| crystal | space group | functional | result | experiment |
|---|---|---|---|---|
| ThCr2Si2-type BaPd₂As₂ | I4/mmm | DFT (r2SCAN) | hull distance 25 meV atom⁻¹; E_coh per atom 4.02 eV atom⁻¹; density of states at the Fermi energy 0.43 per eV per atom; γ_bare 5.00 mJ/(mol K²); calculated density 7.80 g cm⁻³ | Sommerfeld coefficient = 6.1 mJ/(mol K²) (by heat capacity, on single crystals) |
| hexagonal MgZnSn | P6₃mc | DFT (r2SCAN) | hull distance 64 meV atom⁻¹; E_coh per atom 2.23 eV atom⁻¹; density of states at the Fermi energy 0.24 per eV per atom; γ_bare 1.68 mJ/(mol K²); calculated density 5.46 g cm⁻³; SOC-corrected formation energy -0.084 eV atom⁻¹ | - |
| InGaAl2O6 | C2/c | a learned potential, harmonic, at constant volume, without any electrons' part, on a structure that the potential relaxed and DFT didn't | harmonic heat capacity at 298 K by a learned potential 172 J/(mol K) | - |
| Sc6Mg2O | Fm-3m | DFT (r2SCAN) | hull distance 52 meV atom⁻¹; E_coh per atom 4.07 eV atom⁻¹; density of states at the Fermi energy 0.81 per eV per atom; γ_bare 17.28 mJ/(mol K²); calculated density 2.95 g cm⁻³ | - |
| monoclinic Ca₂HfNbSb₄ | P2/m | PBEsol+DMFT | electronic specific heat coefficient C_el/T 14.216 mJ/(mol K²) | - |
| hexagonal Ti₄N₂PAs | P-6m2 | PBEsol+DMFT | electronic specific heat coefficient C_el/T 5.888 mJ/(mol K²) | - |
| hexagonal Mg₃CoPd₂In₃ | P-62m | DFT (r2SCAN) | hull distance 66 meV atom⁻¹; E_coh per atom 3.14 eV atom⁻¹; density of states at the Fermi energy 0.33 per eV per atom; γ_bare 7.11 mJ/(mol K²); calculated density 7.02 g cm⁻³ | - |
| Au3Ge | Pmmn | DFT (r2SCAN) | hull distance 66 meV atom⁻¹; E_coh per atom 3.47 eV atom⁻¹; density of states at the Fermi energy 0.27 per eV per atom; γ_bare 2.56 mJ/(mol K²); calculated density 14.82 g cm⁻³; SOC-corrected formation energy 0.062 eV atom⁻¹ | - |
| YCo9Si2 | I41/amd | DFT (r2SCAN) | hull distance 96 meV atom⁻¹; E_coh per atom 4.89 eV atom⁻¹; density of states at the Fermi energy 0.70 per eV per atom; γ_bare 19.8 mJ/(mol K²); calculated density 7.65 g cm⁻³ | - |
| monoclinic ordered RhGe₀.₇₅Si₀.₂₅ | Pm | DFT (r2SCAN) | hull distance 10 meV atom⁻¹; E_coh per atom 5.38 eV atom⁻¹; density of states at the Fermi energy 0.46 per eV per atom; γ_bare 2.18 mJ/(mol K²); calculated density 9.27 g cm⁻³ | - |
| La2MnO2Se2 | Cmc21 | DFT (r2SCAN) | lattice vibrational entropy at 50 K 27.3 J/(mol K); lattice vibrational entropy at 100 K 81.2 J/(mol K); lattice vibrational entropy at 200 K 166.6 J/(mol K); lattice vibrational entropy at 298 K 226.8 J/(mol K); lattice vibrational entropy at 600 K 342.3 J/(mol K); lattice vibrational entropy at 1000 K 429.8 J/(mol K) | - |
| tetragonal La₂Ni₃AgAs₄ | P-4m2 | DFT (r2SCAN) | E_coh per atom 4.46 eV atom⁻¹; density of states at the Fermi energy 0.38 per eV per atom; γ_bare 8.9 mJ/(mol K²); calculated density 7.91 g cm⁻³ | - |